Laboratory data

- NaCaAsO4 (Pnma, 28 atoms per cell, 173 K, diffraction): volume of the conventional unit cell (lab-measured) 401 Å³